DFT results

PBEsol run on thallium indium selenide (TlInSe), film with its surfaces parallel to the (100) planes, film thickness ~11 Å, plane indexed on the ordered lattice finished: a = 4.194 angstrom, b lattice parameter = 7.595 angstrom, nearest-neighbor distance averaged over all atoms = 2.927 angstrom, thickness d from the bottommost to the topmost atom = 8.750 angstrom
r²SCAN run on Ti3NTe (space group Cmcm, #63) finished: a = 3.367 angstrom, b lattice parameter = 11.12 angstrom, cell length c = 8.027 angstrom
r²SCAN run on Y3PSb2 (space group P-3m1, #164), +0.75% equibiaxial strain in (0001) finished: a = 4.271 angstrom, cell length c = 10.49 angstrom, crystallographic density D_x = 5.420 g/cc, nearest-neighbor distance averaged over all atoms = 2.993 angstrom, min. P–1NN distance = 2.912 angstrom, largest P–ligand distance in the first coordination shell = 2.912 angstrom
r²SCAN run on barium palladium gallium arsenide (Ba2Pd6GaAs) (space group R-3m, #166) finished: a = 6.667 angstrom, cell length c = 17.08 angstrom, crystallographic density D_x = 8.015 g/cc, nearest-neighbor distance averaged over all atoms = 2.621 angstrom, min. Ga–1NN distance = 2.505 angstrom, largest Ga–ligand distance in the first coordination shell = 2.505 angstrom
r²SCAN run on Ta-Nb-W compound TaNb2W3 (space group P4/mmm, #123) finished: a = 3.227 angstrom, cell length c = 9.680 angstrom, crystallographic density D_x = 15.12 g/cc, nearest-neighbor distance averaged over all atoms = 2.793 angstrom
vdW-DF2 run on brucite magnesium hydroxide (space group P-3m1, #164) finished: a = 3.209 angstrom, cell length c = 4.918 angstrom; vs lab value: a = 3.13, c = 4.74 Å (brucite)
HSE06 run on Mg2Cd2S3Se (space group R3m) finished: a = 4.128 angstrom, cell length c = 40.51 angstrom, crystallographic density D_x = 3.737 g/cc, nearest-neighbor distance averaged over all atoms = 2.504 angstrom
r²SCAN run on Ca2LaNbO6 (space group R3) finished: a = 5.771 angstrom, cell length c = 14.96 angstrom, crystallographic density D_x = 4.708 g/cc, nearest-neighbor distance averaged over all atoms = 2.101 angstrom, min. O–1NN distance = 1.951 angstrom, largest O–ligand distance in the first coordination shell = 2.395 angstrom
HSE06 run on scandium indium aluminum nitride (Sc3In2Al2N7) (space group R-3m, #166), +1% equibiaxial strain in (0001) finished: a = 3.150 angstrom, cell length c = 53.38 angstrom, crystallographic density D_x = 5.608 g/cc, nearest-neighbor distance averaged over all atoms = 2.198 angstrom, min. In–1NN distance = 2.276 angstrom, largest In–ligand distance in the first coordination shell = 2.301 angstrom
r²SCAN run on Fe-Pd-Ni compound Fe4Pd3Ni (space group C2/m, #12) finished: a = 17.34 angstrom, b lattice parameter = 2.747 angstrom, cell length c = 4.425 angstrom, crystallographic density D_x = 9.510 g/cc, nearest-neighbor distance averaged over all atoms = 2.545 angstrom, ∠(a, c) of the conventional cell = 94.96 deg
r2SCANh run on Ni2SiO4 (space group Fd-3m) finished: a = 8.025 angstrom; vs lab value: a = 8.044 Å (spinel, single crystal, single-crystal X-ray diffraction)
r²SCAN run on niobium titanium carbide (NbTi5C6) (space group P2/m, #10), N_C (site 2 of 4), sublattice concentration 1/24 finished: a = 5.328 angstrom, b lattice parameter = 3.079 angstrom, cell length c = 7.534 angstrom, ⟨d⟩ from the doped site to its 6 NNs = 2.164 angstrom, ΔV_atom/V_atom = -0.289 %
r²SCAN run on Nb-Bi compound Nb5Bi (space group C2/m, #12), Sb_Bi, sublattice concentration 1/4 finished: a = 4.627 angstrom, b lattice parameter = 13.84 angstrom, cell length c = 3.540 angstrom, ⟨d⟩ from the doped site to its 14 NNs = 3.102 angstrom, ΔV_atom/V_atom = -0.687 %
r²SCAN run on Ta-V-Ga compound TaVGa2 (space group Amm2, #38), +0.8% equibiaxial strain in (001) finished: a = 3.755 angstrom, b lattice parameter = 3.346 angstrom, cell length c = 9.835 angstrom, crystallographic density D_x = 9.981 g/cc, nearest-neighbor distance averaged over all atoms = 2.491 angstrom, min. V–1NN distance = 2.571 angstrom
HSE06 run on strontium yttrium lutetium fluoride (SrYLuF8) (space group C2, #5) finished: a = 6.883 angstrom, b lattice parameter = 10.23 angstrom, cell length c = 4.206 angstrom, crystallographic density D_x = 5.757 g/cc, nearest-neighbor distance averaged over all atoms = 2.271 angstrom
HSE06 run on yttrium chromium aluminum oxide (YCr2AlO6) (space group R3, #146), R3 site ordering, fraction of unlike pairs = 100% finished: a = 5.123 angstrom, cell length c = 13.61 angstrom, crystallographic density D_x = 5.086 g/cc, nearest-neighbor distance averaged over all atoms = 1.964 angstrom
r²SCAN run on Ge3Si3C2 (space group R3m) finished: a = 3.527 angstrom, cell length c = 35.57 angstrom, crystallographic density D_x = 4.240 g/cc, nearest-neighbor distance averaged over all atoms = 2.107 angstrom
PBEsol run on CaLa5S8 (space group I-4), Zr substituting for La (site 1 of 2), 1 in 10 finished: a = 8.485 angstrom, cell length c = 8.681 angstrom, ⟨d⟩ from the doped site to its 8 NNs = 2.917 angstrom, ΔV_atom/V_atom = -1.390 %
HSEsol run on monoclinic lead chromate finished: a = 6.735 angstrom, b lattice parameter = 7.384 angstrom, cell length c = 8.674 angstrom, β angle = 126.91 deg; vs lab value: b = 7.438 Å (single crystal, single-crystal X-ray diffraction, on the paper's own axes)
r²SCAN run on V-Mn-Al compound VMn2Al (space group I4/mmm, #139) (remark: doubtful) finished: a = 4.283 angstrom, cell length c = 6.053 angstrom, crystallographic density D_x = 5.618 g/cc, nearest-neighbor distance averaged over all atoms = 2.622 angstrom, average distance from Al to its 8 nearest neighbors = 2.622 angstrom
HSE06 run on MgP4 (space group P21/c), Sn substituting for P (4-fold site), 1 in 32 finished: a = 5.213 angstrom, b lattice parameter = 5.117 angstrom, cell length c = 7.582 angstrom, ⟨d⟩ from the doped site to its 2 NNs = 2.514 angstrom, ΔV_atom/V_atom = 2.028 %
r²SCAN run on Au2In2Sb (space group P-3m1), -4.5% uniaxial strain along [11-20] finished: a = 4.567 angstrom, cell length c = 6.940 angstrom, crystallographic density D_x = 10.33 g/cc, nearest-neighbor distance averaged over all atoms = 2.805 angstrom, min. Au–1NN distance = 2.763 angstrom, largest Au–ligand distance in the first coordination shell = 3.008 angstrom
rev-vdW-DF2 run on hcp dysprosium (space group P63/mmc, #194) finished: a = 3.560 angstrom, cell length c = 5.561 angstrom; vs lab value: a = 3.592, c = 5.655 Å
r²SCAN run on potassium sodium zinc telluride (KNaZnTe2) (space group I-4m2, #119) finished: a = 4.568 angstrom, cell length c = 15.11 angstrom, crystallographic density D_x = 4.031 g/cc, nearest-neighbor distance averaged over all atoms = 3.046 angstrom, average distance from Na to its 4 nearest neighbors = 2.848 angstrom
r²SCAN run on InGaPAs (space group Pmm2), N substituting for P (next to 2 Ga and 2 In), 1 in 8 finished: a = 4.018 angstrom, b lattice parameter = 4.048 angstrom, cell length c = 11.51 angstrom, ⟨d⟩ from the doped site to its 4 NNs = 2.157 angstrom, ΔV_atom/V_atom = -3.113 %
HSE06+D3 run on CH3F2NOS (space group P-1, #2) finished: a = 5.142 angstrom, b lattice parameter = 6.263 angstrom, cell length c = 6.991 angstrom, crystallographic density D_x = 1.853 g/cc, nearest-neighbor distance averaged over all atoms = 1.302 angstrom, min. N–1NN distance = 1.446 angstrom; vs lab value: a = 5.22, b = 6.383, c = 7.041 Å (single crystal, 140 K, single-crystal X-ray diffraction, on the paper's own axes)
r²SCAN run on Sr3MnN3 (space group Cmcm) finished: a = 8.697 angstrom, b lattice parameter = 10.67 angstrom, cell length c = 5.401 angstrom
r²SCAN run on AgGa2S3I (space group Cm, #8) finished: a = 12.84 angstrom, b lattice parameter = 3.750 angstrom, cell length c = 7.268 angstrom, crystallographic density D_x = 4.520 g/cc, nearest-neighbor distance averaged over all atoms = 2.350 angstrom, ∠(a, c) of the conventional cell = 98.95 deg
r²SCAN run on tungsten aluminum oxide (WAlO4) (space group Cmmm, #65) finished: a = 6.333 angstrom, b lattice parameter = 6.635 angstrom, cell length c = 2.827 angstrom, crystallographic density D_x = 7.682 g/cc, nearest-neighbor distance averaged over all atoms = 1.896 angstrom, min. O–1NN distance = 1.894 angstrom; vs lab value: WAlO4 (C2/m): density = 7.69 g/cm³ (single crystal)
r²SCAN run on cubic calcium metasilicate perovskite, Si-site vanadium, sublattice concentration 1/8 finished: a = 3.601 angstrom, ⟨d⟩ from the doped site to its 6 NNs = 1.883 angstrom, ΔV_atom/V_atom = 2.558 %
r2SCAN+rVV10 run on magnesium cadmium tin oxide (MgCd2SnO4) (space group Imm2, #44) finished: a = 5.673 angstrom, b lattice parameter = 5.831 angstrom, cell length c = 7.738 angstrom, crystallographic density D_x = 5.603 g/cc, nearest-neighbor distance averaged over all atoms = 2.083 angstrom
r²SCAN run on Y3LuS4Te2 (space group P1, #1), Cm-ordered finished: a = 6.767 angstrom, b lattice parameter = 6.766 angstrom, cell length c = 7.505 angstrom, crystallographic density D_x = 4.603 g/cc, nearest-neighbor distance averaged over all atoms = 2.762 angstrom